DFT results

- ReCaBr5Cl [#1]: r²SCAN+rVV10 (remark: not the ground state) minimum optical phonon frequency ω_min at the Γ point (imaginary modes negative) 28.51 1/cm
- β-KBH4: BLYP calculated smallest direct band-gap energy Eg,dir 6.26 eV
- Rb2PdH4 [P42/mnm], (201) surface, ending in H over half a plane of Rb, H and Pd: r2SCAN ESS − EV (filled surface states) 0.40 eV, directionally averaged tensile surface stress 0.2 N/m
- Au2ZrHf3 [#99]: r2SCAN DOS at the Fermi level 0.33 per eV per atom
- Al4Ag3 [#166]: r2SCAN mean Bader atomic volume of silver 19.3 Å3, mean Bader atomic volume of aluminum 14.3 Å3
- Co3Cs4F10 [#2], at a temperature of 300 K: r²SCAN+U median phonon mean free path for heat conduction 9.5 nm, median group velocity of heat-carrying phonons 1.6 km s⁻¹, thermal-conductivity-weighted median phonon lifetime 6.0 ps
- Ru6Ta2B [#225]: r2SCAN small-sphere absorption in water over the 400–700 nm range 6.0 μm²/μm³, small-sphere absorption in water over the 700–1350 nm range 4.7 μm²/μm³
- C6H9N3S [P-1]: r²SCAN+rVV10 atomic volume 9 Å³ per atom; vs measured: volume 9.90 Å³/atom (140 K, diffraction)
- AgCs2SbCl6 double perovskite: r²SCAN+SOC intrinsic σ/τ at 900 K 0.00097 ×10¹⁸ per Ω m s
- Mg3Sc [#194]: r2SCAN EFG tensor eigenvalue Vzz for Sc 1.03 ×10²¹ V/m², EFG asymmetry parameter η at the Sc site 0.03, magnitude of e²qQ/h at the Sc site 5.49 MHz, highest Sc NQR frequency 1.18 MHz, EFG tensor eigenvalue Vzz for Mg 0.67 ×10²¹ V/m², EFG asymmetry parameter η at the Mg site 0.70
- Li2S [#62], at a temperature of 300 K: r2SCAN κL along a in a single 100 nm grain 1.7 W/(m·K), κL along b in a single 100 nm grain 1.8 W/(m·K), κL ∥ c (within one 100 nm grain) 1.6 W/(m·K)
- InNi2Hf2Sb [#122]: r2SCAN EFG tensor eigenvalue Vzz for Hf -5.78 ×10²¹ V/m², EFG asymmetry parameter η at the Hf site 0.99, magnitude of e²qQ/h at the Hf site 471 MHz, highest Hf NQR frequency 90.2 MHz, EFG tensor eigenvalue Vzz for Ni 2.42 ×10²¹ V/m², EFG asymmetry parameter η at the Ni site 0.97
- FePt2Co [Pmmm]: PBEsol+DMFT long-time d-shell moment in the paramagnet (maximum over sites) 2.564 Bohr magnetons, largest instantaneous d-electron local moment 2.809 Bohr magnetons
- SmCsGeSe4 [#19], r2SCAN+rVV10 optimized structure: DD-RSH-CAM (remark: 4f levels left out) calculated smallest direct band-gap energy Eg,dir 3.26 eV; vs measured: band gap 2.2 eV
- ZnCoMgLa2 [#123]: r2SCAN small-sphere absorption in water over the 400–700 nm range 22 μm²/μm³, small-sphere absorption in water over the 700–1350 nm range 5.3 μm²/μm³
- BiGaCa2Sb [#59]: r²SCAN+rVV10 first-neighbor distance r(Ga–Sb) 2.65 Å, first-neighbor distance r(Ga–Bi) 2.77 Å, first-neighbor distance r(Ca–Sb) 3.25 Å
- RuCuAl2 [Fm-3m]: MS-B86bl atomic volume 13 Å³ per atom
- CuAu-type IrNb: PBEsol+SOC ΔSC 0.95 meV, superconducting gap spread 62 %, London penetration length 35 nm, superconducting coherence length 77 nm, renormalized Sommerfeld coefficient γ0(1 + λep) 7.2 mJ/(K² mol of formula units), N(EF) for both spins 0.81 per eV per atom
- MgBa2AsP [#36]: r²SCAN+rVV10 and r²SCAN piezoelectric stress coefficient e33 maximized over crystal orientation 0.36 C/m2, maximum longitudinal piezoelectric strain coefficient 9.4 pC/N, highest shear-mode piezoelectric charge coefficient 18.8 pC/N, magnitude of the hydrostatic piezoelectric coefficient dh 0.2 pC/N, maximum longitudinal piezoelectric voltage coefficient 64.4 mV m/N, maximum piezoelectric coupling k² for the thickness mode 1.4 %
- Al2Ga3 [#43]: r2SCAN imaginary part of the dielectric constant due to interband transitions at 3 eV 7.4, imaginary part of the dielectric constant due to interband transitions at 5 eV 1.5
- MoNb2Ta4 [#65]: HSE06 D(E) averaged from about 0.4 eV below to about 0.4 eV above EF 0.668 states/eV per atom, modulus of rigidity (Hill average) 55.79 GPa, polycrystalline Young's modulus (Hill) 153.5 GPa, energy of mixing ΔE_mix (reference states: Ta4Nb3 and Ta4Mo3, both in space group P6/mmm) -11.36 meV per atom, Poisson's ratio (Hill) 0.375, polycrystalline P-wave velocity 4.597 km s⁻¹
- IrLa7I12 [#148]: r²SCAN+rVV10 atomic volume 41 Å³ per atom
- zinc blende BP, r²SCAN-relaxed geometry: QSGW calculated band gap 2.4 eV; vs measured: band gap 2.0 eV (zinc blende)
- Tl2O [#166]: r2SCAN formation energy -0.7 eV per atom; vs measured: formation enthalpy -167 kJ/mol (298 K, Kubaschewski thermochemical tables)
- Ga2AgAsSe2 [#119], Mg-on-Ga substitution, at the chemical potential limit most favorable to the defect: r²SCAN+rVV10 with HSE06 band edges (remark: further charges may be stable) formation energy at the VBM for charge state -1 1.41 eV
- GeSiO4 [#20]: HSE06 calculated band gap 6.4 eV
- Ca4Th3PuN8 [R-3m]: r²SCAN shifted to the HSE06 gap calculated onset energy in excess of the band gap Eg 0.04 eV, direct absorption onset at α = 10 μm⁻¹ 2.58 eV, direct optical absorption coefficient α at λ = 589 nm 8.7 per μm, maximum theoretical PV efficiency for a 0.5-micrometer-thick absorber (direct absorption only) 27.0 %
- Ga2Ca3Ge2 [#12]: r2SCAN magnitude of e²qQ/h at the Ge site 48.4 MHz, highest Ge NQR frequency 8.00 MHz
- Ti3AlC4 [Pm-3m]: r2SCAN ΔSC 0.16 meV, superconducting gap spread 27 %, London penetration length 50 nm, superconducting coherence length 460 nm, renormalized Sommerfeld coefficient γ0(1 + λep) 9.0 mJ/(K² mol of formula units), N(EF) for both spins 0.34 per eV per atom
- AuZnCuGeTe4 [#82]: HSE06+D3 formation energy -0.2 eV per atom
- Al4IrCaSi2 [#123]: r²SCAN+SOC atomic volume 18 Å³ per atom
- ScZrGe4 [F-43m]: PBEsol (remark: without LO-TO splitting) top zone-centre optical mode 247 1/cm